Simulation summary

crystal, space group, case, functional, remark, result, experiment
rhombohedral TiRbF5, "R32, No. 155", -, r²SCAN+U, -, mass density 2.92 g cm⁻³; energy relative to competing phases 95 meV atom⁻¹, -
"MoS2 with 5% WS2, doped with 10^20.6 cm⁻³ Ta and 10^16.3 cm⁻³ O, grown at 1100 °C with anion share 0 and 10^−4 bar of hydrogen, annealed at 675 °C", -, -, r²SCAN, "hydrogen from H2 or its compound with the anion, whichever gives it the lower chemical potential; in holes, at the solubility limit", base-10 logarithm of the doping limit per cm³ 20.87, -
cubic ordered SrTe0.25Se0.75, "Pm-3m, No. 221", -, PBE, -, incompressibility 39 GPa, -
cubic LaI2, "Fm-3m, No. 225", -, LDA, -, cell volume per atom 36.7 Å3/atom, LaI2 (I4/mmm): volume = 35.81 Å³/atom (diffraction)
tetragonal PdCaH2, "P4/mmm, No. 123", -, PBE, -, cell volume per atom 12.3 Å3/atom, -
4H-Ag, -, P63/mmc before relaxation, r2SCAN, -, bulk resistivity at room temperature 1.9 uOhm cm, "Ag (Fm-3m): resistivity = 1.62 μΩ cm (300 K, conductivity)"
hexagonal SnKSb, "P6_3mc, No. 186", -, "a calculation of effective masses (r²SCAN on HSE06's structure, without spin-orbit coupling)", -, "avg. m_h* 0.354 mₑ; m*_DOS,e 0.218 mₑ; minimum directional electron effective mass 0.151 mₑ; largest principal value of the conduction-band effective mass tensor 0.306 mₑ; energy separation to the next conduction band at the CBM 0.53 eV; density of states effective mass of holes m_dh 1.008 mₑ", -
Hg2MoO4·H2O, C2/c, no spin, r²SCAN+rVV10, -, mass density 6.48 g cm⁻³; E_coh 3.90 eV/atom, -
monoclinic HfSc2Se4, "P2/c, No. 13", -, r²SCAN+rVV10, -, mass density 6.28 g cm⁻³; energy relative to competing phases 41 meV atom⁻¹; E_coh 5.47 eV/atom; density of states at the Fermi energy 0.43 per eV per atom, -
monoclinic PdMnAc2O6, "C2/m, No. 12", -, r²SCAN+U, the magnetic order is undecided, magnetic polarization J 0.00 T, -
tetragonal Al2InP2Sb, "I-4m2, No. 119", -, PBEsol, doubtful, average ε_∞ 10.68; mean long-wavelength refractive index 3.268, -
tetragonal ZnPbO2, "P4/nmm, No. 129", (001) in-plane biaxial strain of +3%, LDA, -, calculated band gap 0.37 eV, -